Calculated properties

When monoclinic MgBi₂O₆ (#12) is calculated with r2SCAN+D3(BJ), the theoretical smallest valence-to-conduction band gap at the same k-point is 0.451 eV. As measured, MgBi2O6 (P42/mnm) has a band gap of 1.8 eV (powder, optical band gap).

When tetragonal ordered Hg₀.₅Zn₀.₅S (#122) (bands: hse06, direction: fastest, kelvin: 300, field: 100, length: 50) is calculated with ensemble Monte Carlo (on r2SCAN's valleys corrected by HSE06), the electron v_d,max is 1.87 10⁷ cm/s, the field E at which electron v_d reaches 90% of v_max is 37 kV/cm, the field strength at which the electron drift velocity v_d peaks is 49 kV/cm, the (v_peak − v_d(2E_peak))/v_peak for electrons is 32 %, the v_drift (electrons, F = 100 kV/cm) is 1.26 10⁷ cm/s and the average energy per electron in an electric field of 100 kV/cm is 1.022 eV.

We ran r2SCAN+rVV10 on Fm3̄m Pd(100)/I4/mmm Sr₂ZnN₂(001), lattice match 2 and found that its shortest interatomic distance across the interface is 2.13 angstrom and its interfacial dipole is 3.54 eV.

We ran DFT-r2SCAN on dilute-limit Ag incorporation in L12 FeNi₃ (remark: it replaces Fe) and found that its enthalpy of solution at saturation is 0.96 eV and its solute-induced volume change is 5.1 Å³ per solute atom.

We ran DFT-PBEsol on tetragonal Pd₃Ni₅ (#123) and found that its total magnetic moment per atom is 0.6 μB per atom.

We ran r2SCAN+rVV10 shifted to the HSE06 gap on C10H12CuN6S2 (P21/c) and found that its long-wavelength limit of the optical refractive index n_∞ is 1.76, its ε_inf is 3.09, its n at 589 nm is 1.79, its long-wavelength Δn is 0.268, its Δn(589 nm) is 0.297 and its Abbe number is 30.

When monoclinic ordered YCuTe₀.₅S₁.₅ (#8) is calculated with DFT-HSE06 (remark: doubtful: it includes the strain energy of another functional's geometry), the ΔH_mix relative to YCuS₂ (P3m1) and YCuTe₂ (P3m1) is 72.53 meV atom⁻¹.

When orthorhombic Ba₂AlSb₂ (#72) is calculated with r2SCAN+rVV10, the nearest-neighbour Al–Sb distance is 2.80 angstrom and the nearest-neighbour Ba–Al distance is 3.45 angstrom.

We ran r2SCAN with spin–orbit coupling on C4H12AlF5N10 (Fdd2) and found that its VB spin splitting is 0.00 meV and its spin splitting of the conduction band is 0.00 meV.

We ran r2SCAN+U on monoclinic Ba₅Cr₃O₁₃ (#4) and found that its E_hull is 5 meV atom⁻¹ and its density is 4.71 g/cm^3.

When AlSiSe (R-3m) is calculated with r2SCAN+rVV10 and r2SCAN, the electron Fröhlich parameter α_e is 0.374, the polaronic binding energy of a conduction electron is 16 meV, the conduction-band polaron mass is 0.70 mₑ, the valence-band Fröhlich constant is 0.392, the h⁺ polaron binding energy is 16 meV and the polaron-renormalized hole effective mass is 0.49 mₑ.

We ran DFT-r2SCAN on tetragonal SrAg₆As₂ (#123) and found that its electronic density of states near the Fermi level (within about 0.2 eV) is 0.314 states/eV per atom.

When Sc5Ni2 (C2/c) is calculated with DFT-r2SCAN, the Sc 3d partial density of states at the Fermi level per eV per Sc atom is 1.20 and the Ni 3d partial density of states at the Fermi level per eV per Ni atom is 0.33.

We ran r2SCAN+rVV10 shifted to the HSE06 gap on monoclinic K₂ScSbTe₄ (#10) and found that its long-wavelength limit of the optical refractive index n_∞ is 3.14, its ε_inf is 9.86, its n at 589 nm is 4.76, its long-wavelength Δn is 0.603, its Δn(589 nm) is 2.401 and its absorption threshold for vertical transitions at α = 1 μm⁻¹ is 1.76 eV.

When MnSn5Se6 (C2/m) is calculated with r2SCAN+rVV10, the magnetic transition temperature from mean-field theory (MFT) is 21 K, the θ_CW is -36 K and the energy width of the spin-wave spectrum is 2.9 meV.

We ran DFT-HSE06 on monoclinic CuAlCl₅ (#15) and found that its theoretical minimum direct band gap is 2.51 eV.

When trigonal HfMoS₃Te (#156) (biaxially strained by +1.6% in the (0001) plane, cell otherwise fixed) is calculated with r2SCAN+rVV10, the mean nearest-neighbor separation is 2.552 angstrom, the shortest center-to-vertex distance in the S coordination polyhedron is 2.460 angstrom and the distance from S to its farthest first-shell neighbor is 2.563 angstrom.

When orthorhombic TaNi₂Te₂ (#62) is calculated with r2SCAN+rVV10, the ΔH_f is -0.4 eV/atom.

We ran DFT-r2SCAN on Ba2LaPd4Sn3 (P-4m2) and found that its Pd 4d orbital occupancy per atom is 9.4, its occupied Pd 4d band centre relative to E_F is -3.16 eV, its Sn 5s orbital occupancy per atom is 1.5, its occupied Sn 5s band centre relative to E_F is -7.42 eV, its Sn 5p orbital occupancy per atom is 3.1 and its occupied Sn 5p band centre relative to E_F is -2.34 eV.

When positive charge carriers (holes) in monoclinic Rb₂ZnI₄ (#11) is calculated with HSE06 with spin–orbit coupling, the Seebeck coefficient at 900 K and a carrier concentration of 1e+18 cm⁻³ is 693 μV/K, the Seebeck coefficient at 900 K and a carrier concentration of 1e+19 cm⁻³ is 495 μV/K, the Seebeck coefficient at 900 K and a carrier concentration of 1e+20 cm⁻³ is 300 μV/K and the Seebeck coefficient at 900 K and a carrier concentration of 1e+21 cm⁻³ is 121 μV/K.

We ran DFT-r2SCAN on orthorhombic Ba₂Rh₅Si₄ (#69) and found that its ΔH_f is -0.9 eV/atom.

We ran r2SCAN with spin–orbit coupling on trigonal GaSiAsSe (#156) and found that its bandgap (r2SCAN, SOC included) is 1.08 eV.

We ran DFT-r2SCAN on monoclinic GaAlS₃ (#9) (temperature: 300 K) and found that its median mean free path of heat-carrying phonons is 96 nm, its median phonon group velocity (heat-carrying modes) is 2.7 km s⁻¹ and its median heat-carrier lifetime is 30 ps.

We ran DFT-r2SCAN on NiB4 (Cm) and found that its Im ε_inter at ħω = 3 eV is 10 and its Im ε_inter at ħω = 5 eV is 8.4.